Calculated properties

When Na2BaFeV2O8 in C2/m is calculated with r2SCAN+U, the distance to the convex hull is 0.0 meV/atom and the density is 4.06 g cm⁻³. We ran r²SCAN on Mn4CoIrSi2 in P-4m2 and found that its interband contribution to ε_2 at 3 eV is 19 and its interband contribution to ε_2 at 5 eV is 8.6. We ran Boltzmann equation in r2SCAN on zinc-blende MgSe in F-43m (temperature: 300) and found that its average κ_L (r2SCAN, 300 K) is 26.8 W m⁻¹ K⁻¹, its smallest principal value of the lattice thermal conductivity tensor at 300 K from the Boltzmann transport equation with r²SCAN is 26.83 W m⁻¹ K⁻¹, its ratio of largest to smallest principal lattice thermal conductivity at 300 K from the phonon Boltzmann equation at the r²SCAN level is 1.00, its mean fractional phonon linewidth at T = 300 K from r²SCAN Boltzmann transport calculations is 0.74 % and its Wigner coherence term as a fraction of the total lattice thermal conductivity at 300 K (r2SCAN, Boltzmann transport) is 0.65 %. When La4N2S3 in Pnnm is calculated with HSE06, the calculated minimum direct band gap is 2.54 eV and the calculated band gap in the presence of spin-orbit coupling is 1.93 eV. When MnCr3(PO4)4 in Pm is calculated with r2SCAN+U, the average volume per atom is 10.9 Å^3/atom. When monoclinic IrTeI in P21/m, no. 11 is calculated with HSE06, the calculated band gap is 1.38 eV. We ran r2SCAN+D3(BJ) on rhombohedral Ti3S5Se in R3, no. 146 and found that its density is 3.612 g cm⁻³, its average nearest-neighbor distance is 2.425 angstrom, its lattice parameter a is 5.931 angstrom, its c is 17.33 angstrom and its ⟨d⟩ from the Ti site to its 6 NNs is 2.437 angstrom. When a N substitutional on O in aragonite-type lead carbonate (Wyckoff position 4c at (0.1, 0.25, 0.59)) is calculated with HSE06, the (+/0) thermodynamic transition level above the valence band edge is 0.70 eV, the (+/0) thermodynamic transition level below the conduction band edge is 3.92 eV, the (0/-) thermodynamic transition level above the valence band edge is 1.81 eV and the (0/-) thermodynamic transition level below the conduction band edge is 2.82 eV. When rhombohedral ScGeTe3 in R-3, no. 148 is calculated with HSE06, the calculated band gap is 1.13 eV. When the ZrSi(001)/Si(111) interface is calculated with r²SCAN (remark: an idealized interface; this method failed its lab check), the n-type Schottky barrier height is 0.17 eV and the hole Schottky barrier height is 0.61 eV. We ran r²SCAN on the (105) surface of tetragonal Sr3Al2O6 (tristrontium aluminate) in I4/mmm, no. 139 (top layer O, then O) and found that its calculated E_gap at the surface is 1.45 eV. We ran r2SCAN+rVV10 on orthorhombic Cs2PdI2Cl2 in Pmm2, no. 25 and found that its distance to the convex hull is 53 meV/atom, its cohesion energy is 3.05 eV per atom, its density is 3.96 g cm⁻³ and its ΔH_f (incl. SOC) is -1.394 eV per atom. We ran r²SCAN on orthorhombic lanthanum silicide (La3Si5) in Cmcm, no. 63 and found that its real part of the relative permittivity at 633 nm is 4.0 and its dielectric loss factor ε″ at 633 nm wavelength is 16. When Sr3CoTa2O9 in P-3m1 is calculated with r2SCAN+U, the average cobalt spin moment with its induced spin polarisation included is 3 μB. When a Li substitutional on Ca in cotunnite-type calcium fluoride is calculated with r2SCAN with HSE06 band edges, the (+/0) thermodynamic transition level above the valence band edge is 0.59 eV, the (+/0) thermodynamic transition level below the conduction band edge is 9.43 eV, the (0/-) thermodynamic transition level above the valence band edge is 1.23 eV and the (0/-) thermodynamic transition level below the conduction band edge is 8.79 eV. When orthorhombic V-Ru-Pt compound V6Ru5Pt in Cmmm, no. 65 is calculated with r²SCAN, the V 3d projected DOS at the Fermi level (states/eV per V atom) is 1.23, the Ru 4d projected DOS at the Fermi level (states/eV per Ru atom) is 0.65 and the Pt 5d projected DOS at the Fermi level (states/eV per Pt atom) is 0.39. We ran r2SCAN+rVV10 with HSE06 band edges on a film of MoC(11-20) (P-6m2) on AlF3(10-11) (R-3c) (remark: this method failed a lab check: a barrier's change between two metals on one substrate) and found that its n-type barrier height is 3.31 eV and its p-type barrier height is 7.44 eV. When free carriers (electrons) in tetragonal sodium alanate is calculated with r2SCAN+SOC, the S (300 K, doping 1e+18 cm⁻³) is -487 μV K⁻¹, the S (300 K, doping 1e+19 cm⁻³) is -293 μV K⁻¹, the S (300 K, doping 1e+20 cm⁻³) is -133 μV K⁻¹ and the S (300 K, doping 1e+21 cm⁻³) is -76 μV K⁻¹. When 8H hexagonal barium manganite is calculated with HSE06, the magnitude of the largest Mn magnetic moment within atomic spheres is 2.62 μB. In experiments on BaMnO3 (P63cm), the ordered moment is 1.31 μB (for Mn, at 1.7 K, by neutron diffraction, on a powder). When trigonal potassium holmium osmium oxide (K3HoOs2O9) in P-3m1, no. 164 is calculated with r²SCAN (remark: 4f levels left out), the calculated band gap in the presence of spin-orbit coupling is 0.00 eV. We ran r2SCAN+U shifted to the HSE06 gap on tetragonal cesium indium vanadium fluoride (Cs2InV2F7) in I4/mmm, no. 139 and found that its refractive index extrapolated to infinite wavelength is 1.69, its high-frequency dielectric constant is 2.86, its refractive index at 589 nm is 1.72, its static electronic birefringence is 0.006, its birefringence Δn at 589 nm is 0.010 and its constringence is 28. We ran r²SCAN on orthorhombic Co-Ni-Ir compound CoNi5Ir2 in Pbam, no. 55 and found that its occupation n_3d per Co atom is 7.6, its cobalt 3d band centre (filled states only, Fermi level at zero) is -3.13 eV, its occupation n_3d per Ni atom is 8.7, its nickel 3d band centre (filled states only, Fermi level at zero) is -2.41 eV, its occupation n_5d per Ir atom is 8.1 and its iridium 5d band centre (filled states only, Fermi level at zero) is -3.41 eV. We ran r²SCAN on triclinic zirconium copper oxide (Zr6CuO) in P-1, no. 2 and found that its electric field gradient V_zz at Cu is 3.49 ×10²¹ V/m², its asymmetry parameter of the electric field gradient at Cu is 0.33, its magnitude of the Cu quadrupole coupling constant is 18.5 MHz, its highest-frequency Cu NQR line is 9.44 MHz, its electric field gradient V_zz at O is 1.54 ×10²¹ V/m² and its asymmetry parameter of the electric field gradient at O is 0.59. When orthorhombic Rb2USe3S in Immm, no. 71 is calculated with r2SCAN+rVV10, the bulk modulus is 32 GPa.